With r²SCAN, we obtain for Ag2CuPSe4 (001) (I-4, #82) (Cu (out of AgCu) termination above 2 Se, from the bulk band edges) a surface ionization energy of 5.16 eV. Calculations on YZr2Rh (Immm) with r²SCAN yield an ε″ (interband, 3 eV) of 11 and an ε″ (interband, 5 eV) of 9.2. Calculations on KTaH2Cl8 (P-1) with r2SCAN+rVV10 yield an E_above_hull of 20 meV/atom, an E_coh of 3.47 eV atom⁻¹, a crystallographic density D_x of 2.79 g/cm^3 and an E_form (SOC) of -1.433 eV atom⁻¹. Calculations on Cs4PaO5 (I4, #79) with r2SCAN+rVV10 yield a g(E_F) of 0.68 per eV per atom. With GGA-PBEsol, we obtain for Ca2CuO3 (Immm) (+1.5% uniaxial strain along [001]) a cell volume per atom of 12.3 Å³ per atom. Experimentally, unstrained Ca2CuO3 (Immm) has a volume of 12.56 Å³/atom (diffraction). With HSE, we obtain for LiTaTeO6 (R3) a theoretical band gap of 4.36 eV. With PET-MAD-S 1.6 (machine-learned potential), we obtain for MgCdSi2As4 (I-4, #82) a lowest zone-center optical phonon frequency (negative if imaginary) of 68.71 cm^-1. Calculations on SmMoO4Cl (C2/m, #12) with r²SCAN (remark: 4f levels left out) yield a theoretical band gap of 3.07 eV. With r²SCAN, we obtain for ZrCu2Zn (P63/mmc) a ħω_p of 4.10 eV, an RMS Fermi velocity of 4.38 ×10⁵ m/s, a resistivity–mean free path product (ρλ) of 13.3 ×10⁻¹⁶ Ω m², a lowest free-carrier plasma energy of 3.38 eV, a highest plasma frequency ω_p in any direction of 4.41 eV and a ρλ product along the best axis of 11.5 ×10⁻¹⁶ Ω m². Calculations on ilmenite cadmium metastannate (10-14) (R-3, #148) (O termination above 2 O, from the bulk band edges) with r²SCAN yield a surface electron affinity (EA) of 5.66 eV. Calculations on Cs3Cd2InBr8 (P-3m1, #164) with r2SCAN+rVV10 shifted to the HSE06 gap yield a refractive index in the long-wavelength limit of 1.87, an electronic dielectric constant of 3.49, a real refractive index (589 nm) of 1.97, a birefringence in the long-wavelength limit of 0.085, a birefringence value (Δn) at λ = 589 nm of 0.090 and an Abbe number of 9.8. Calculations on LaZrBi (P4/nmm, #129) with r²SCAN yield a lowest zone-center optical phonon frequency (negative if imaginary) of 61.07 cm^-1. With r2SCAN+rVV10, we obtain for K2MgPa2Se6 (C2/m, #12) an average net Bader charge per K atom of 0.81 e, an average net Bader charge per Mg atom of 1.69 e, an average net Bader charge per Pa atom of 2.12 e and an average net Bader charge per Se atom of -1.26 e. Calculations on Bi2CuMnO6 (C2, #5) with HSE yield a theoretical minimum direct energy gap of 2.20 eV. Calculations on SrCa2Pd2Pt7 (R-3m, #166) with r²SCAN yield an absorption cross section per unit volume of a small sphere in water from 400 to 700 nm of 18 μm²/μm³ and an absorption cross section per unit volume of a small sphere in water from 700 to 1350 nm of 4.1 μm²/μm³. With r²SCAN, we obtain for Sc2AuC (P63/mmc) an ε″ (interband, 0.5 eV) of 53, an ε″ (interband, 0.75 eV) of 34, an ε″ (interband, 1 eV) of 9.9, an ε″ (interband, 1.25 eV) of 3.9, an ε″ (interband, 1.5 eV) of 3.9 and an ε″ (interband, 2 eV) of 18. Calculations on SrBiF5 (Immm, #71) with GGA-PBEsol yield a cell volume per atom of 21.0 Å³ per atom. Calculations on C14H8Cl2CuO4 (P21/c) with r2SCAN+rVV10 yield an electric field gradient V_zz at Cu of -5.44 ×10²¹ V/m², a η of the EFG at Cu of 0.81, a magnitude of e²qQ/h at the Cu site of 28.9 MHz, a highest ν_NQR(Cu) of 16.0 MHz, an electric field gradient V_zz at Cl of 35.2 ×10²¹ V/m² and a η of the EFG at Cl of 0.06. With rev-vdW-DF2, we obtain for Ge4SeF6 (R3) a cell volume per atom of 17.9 Å³ per atom. Calculations on LiLa2FeO6 (R-3, #148) with BEEF-vdW (remark: not the ground state) yield a largest local magnetic moment (spin contribution) of 2.371 Bohr magnetons. Calculations on zinc indium telluride (ZnIn2Te4) (P-42m, #111) with r2SCAN+rVV10 and r2SCAN yield a frequency of the most intense IR-active phonon of 153 cm^-1, an integrated intensity of the strongest infrared absorption band of 328 km/mol, an infrared intensity sum of 957 km/mol and a max. polar LO freq. of 196 cm^-1. With r²SCAN, we obtain for WPd3Pt12 (P4/mmm, #123) a magnetisation μ_0M of 0.066 T and a spin polarization at E_F of -15 %. With r²SCAN, we obtain for the (0001) surface of Cu2Cr3TaS8 (R-3m) (ending in half a plane of S over Cu) a work function Φ of 5.39 eV. With r²SCAN, we obtain for Na3BSe3 (001) (P2_1/c, #14) a surface formation energy of 0.20 J/m2.